Computed values

orthorhombic NbNiP2 [Pnma] | DFT-r2SCAN | median-to-maximum ratio of the plasma frequencies along the three principal axes: 0.92 | solar-weighted absorptance of a planar surface: 47 % | light transmittance τv of a layer of thickness 200 nm under daylight illumination: 0.00 % | −Re(ε)/Im(ε) at a wavelength of 555 nm: 0.00 | R at 555 nm: 48 % | reflectance contrast between polarisations at 555 nm: 5 points
orthorhombic Sr2PtAl [Amm2] | DFT-r2SCAN | ε′(633 nm): -5.2 | ε″(633 nm): 9.2
orthorhombic LuSe5 [Cmcm] | rev-vdW-DF2 | atomic volume: 26.6 Å³/atom
bixbyite In2O3 [Ia-3], pair made of aluminum replacing indium and magnesium replacing indium | PBE0 (remark: the host may rearrange around Al_In–Mg_In(+1); the host may rearrange around Al_In–Mg_In(+2)) | (2+/+) double donor level above the valence band: 0.63 eV
RbPdAlF6 [Pnma] | DFT-r2SCAN | pressure coefficient of the band gap dE_g/dP: -37.8 meV/GPa | theoretical hydrostatic deformation potential of the gap (dE_g/dlnV): 1.47 eV | theoretical direct band gap deformation potential ∂Eg,dir/∂ln V: 1.47 eV | logarithmic derivative of the magnetic moment with respect to volume: -0.05 | bulk modulus: 38.9 GPa
tetragonal La2Cu3ZnGe4 [P-4m2] | DFT-r2SCAN | per-atom electron population of the occupied Zn(3d) states: 9.9 | centroid of the occupied Zn 3d PDOS (EF = 0): -7.67 eV | per-atom electron population of the occupied Ge(4s) states: 1.5 | centroid of the occupied Ge 4s PDOS (EF = 0): -8.68 eV | per-atom electron population of the occupied Ge(4p) states: 3.1 | centroid of the occupied Ge 4p PDOS (EF = 0): -3.02 eV
wurtzite-stannite Cu2CdSiS4 | DFT-r2SCAN | atomic volume: 19.1 Å³/atom; vs observed: volume = 19.24 Å³/atom (diffraction)
rhombohedral CdPbF6 [R-3] | DFT (LDA) (remark: without LO-TO splitting) | highest Γ-point phonon frequency: 515 cm-1
monoclinic PbOs(PO4)2 [C2/m] | DFT-r2SCAN | net spin moment: 0.00 μB/atom
triclinic K6Pb2O5(101) [P-1], O termination above 2 K | DFT-r2SCAN | surface formation energy: 0.39 J/m²
La13Ga2 [P-1] | DFT-r2SCAN | crystal density: 6.19 g/cc | formation energy with respect to competing phases: 44 meV per atom | cohesive energy Ec: 3.94 eV atom⁻¹
CoSi2 on top of GaAs (110) | r2SCAN with HSE06 band edges (remark: this method failed a lab check: a barrier's change between two contacts on one III–V crystal; this method failed a lab check: a barrier's change between two nitrides or other such compounds on Si or Ge) | Schottky barrier Φn: 0.63 eV | Schottky barrier Φp: 0.60 eV
monoclinic CuFeBr2Cl2 [C2] | r2SCAN+U+rVV10 | E_above_hull: 92 meV per atom | crystal density: 3.76 g/cc
Cs3Ce2PaSe6 [C2/m] | r2SCAN+rVV10 | ΔHf: -1.86 eV atom⁻¹
tetragonal Zr4TiFe5 [P4/mmm] | DFT-r2SCAN | ε′(633 nm): 2.9 | ε″(633 nm): 18
MnTiN2 [P4/mmm] | DFT-r2SCAN | atomic volume: 9.4 Å³/atom
ZnSe (110)/GdTaO4 (001) | r2SCAN+rVV10 with HSE06 band edges (remark: 4f levels left out) | valence band discontinuity ΔEv (positive if higher in ZnSe): 2.82 eV | conduction band discontinuity ΔEc (positive if higher in ZnSe): -0.44 eV
orthorhombic Ba2Au5Al5 [Amm2] | DFT-r2SCAN | Ba 5d projected DOS at the Fermi level (states/eV per Ba atom): 0.54 | Au 5d projected DOS at the Fermi level (states/eV per Au atom): 0.056 | Al 3p projected DOS at the Fermi level (states/eV per Al atom): 0.27
Mg2AlGe [P21/m] | DFT-r2SCAN | electronic DOS at the Fermi energy: 0.21 per eV per atom
orthorhombic Mg8RhSn2 [Immm] | DFT-r2SCAN | bulk modulus K: 49 GPa
orthorhombic Cd2Mg2S3Se [Pmm2], external pressure of 1 GPa | DFT-r2SCAN | longest Se bond length in the first coordination shell: 2.621 Å | relative change in volume ΔV/V0: -1.661 %
amorphous (TiO2)0.684(Nb2O5)0.316 | DFT-r2SCAN (remark: a learned potential made the glass) | DC dielectric constant: 27.437
MoSi2-type Ti2Zn [I4/mmm] | PBEsol+DMFT | largest long-lived d-shell local moment in the paramagnetic state: 0.136 μB | maximum equal-time d-shell moment: 1.697 μB | quasiparticle mass enhancement: 1.187
tetragonal Y2Pt2Au [P4/mbm] | DFT-r2SCAN | atomic volume: 21.2 Å³/atom